Formula; Symmetry; System; Functional; Volume per atom [A^3/atom]; observed
cubic rubidium tantalate; Pm-3m; -; r²SCAN; 13.1; RbTaO3 (C2/m): volume = 16.53 Å³/atom (diffraction)
cubic Ra2CePtO6 (radium cerium platinum oxide); Fm-3m; -; r²SCAN; 15.4; -
monoclinic HfZrSe2Te2; Pm; -; optB88-vdW; 28.8; -
orthorhombic Zr2Ti4GeAs2; Amm2; -; PBEsol; 17.2; -
orthorhombic La3Pt3Si7 (lanthanum platinum silicide); Amm2; -; r²SCAN; 19.1; -
orthorhombic SrSn3Te3Se; Amm2; -; PBEsol; 31.3; -
tetragonal CaMgS2 (calcium magnesium sulfide); P4/mmm; -; PET-MAD-S 1.6 (machine-learned potential); 20.6; -
Cu2ZrSe2S; C2/m; -; r²SCAN; 20.5; -
hexagonal Nb2Co3Zn intermetallic; P6_3/mmc; -; r²SCAN; 13.6; -
weberite-type Ag2Te2O7; -; -; PBEsol; 12.9; -
ZnCN2; R-3m; -; r²SCAN; 10.6; ZnCN2 (I-42d): volume = 13.16 Å³/atom (293 K, diffraction)
orthorhombic TaNiTe2 (tantalum nickel telluride); Pmna; -; r2SCAN+rVV10; 22.6; -
tetragonal BaPd8As4 (barium palladium arsenide); I4/m; -; r²SCAN; 18.7; -
Zn2GeO4; I-42m; -; r2SCAN+D3(BJ)-ATM; 13.0; Zn2GeO4 (R-3): volume = 13.41 Å³/atom (diffraction)
ScNb3; P63/mmc; -; r²SCAN; 19.8; -
monoclinic Lu6P2SbAs3; Cm; -; PBEsol; 22.3; -
Mg14SiBi; Amm2; -; r²SCAN; 22.4; -
orthorhombic Ca2PtO4 (calcium platinum oxide); Pbam; -; r²SCAN; 12.5; -
monoclinic C2HgN2S2; P2_1/c; -; r2SCAN+D3(BJ); 19.2; C2HgN2S2 (C2/m): volume = 20.12 Å³/atom (diffraction)
monoclinic Li3NiCo2O6 (lithium nickel cobalt oxide); C2/m; -; r2SCAN+U; 8.1; -
cubic ScIn3N4 (scandium indium nitride); Pm-3m; -; LDA; 12.0; -
monoclinic Pd8Al2Sn intermetallic; C2/m; -; r²SCAN; 15.2; -
tetragonal HfZr4Zn5 intermetallic; P4/mmm; +1.6% uniaxial strain along [100]; PBEsol; 17.8; -
monoclinic scandium niobate; C2/m; +2.4% biaxial strain in the (001) plane; MACE-MPA-0 (machine-learned potential); 14.7; -
monoclinic C6Cl2N4S2; P2_1/c; -; r2SCAN+D3(BJ); 15.2; volume = 15.53 Å³/atom (293 K, diffraction)
monoclinic Sr4GeTeI2; P2/m; -1.5% uniaxial strain along [100]; r2SCAN-L; 38.2; -
hexagonal Mn2Nb9S6 (manganese niobium sulfide); P-62m; -; r2SCAN+rVV10; 18.2; -
chalcopyrite copper gallium sulfide; I-42d; +0.75% biaxial strain in the (001) plane; PET-MAD-S 1.6 (machine-learned potential); 18.7; unstrained CuGaS2 (I-42d): volume = 18.75 Å³/atom (diffraction)
Rb2HfF6; P42/mnm; -; r²SCAN; 21.7; Rb2HfF6 (P-3m1): volume = 17.43 Å³/atom (diffraction)
rhombohedral Pb3GeO6; R-3; -; LDA; 12.8; -
tetragonal La2Ni4P3 (lanthanum nickel phosphide); I-4m2; -; HSE06; 16.2; -
hexagonal BaFe4O7 (barium iron oxide); P6_3/m; -; r2SCAN+U; 13.3; volume = 13.27 Å³/atom (diffraction)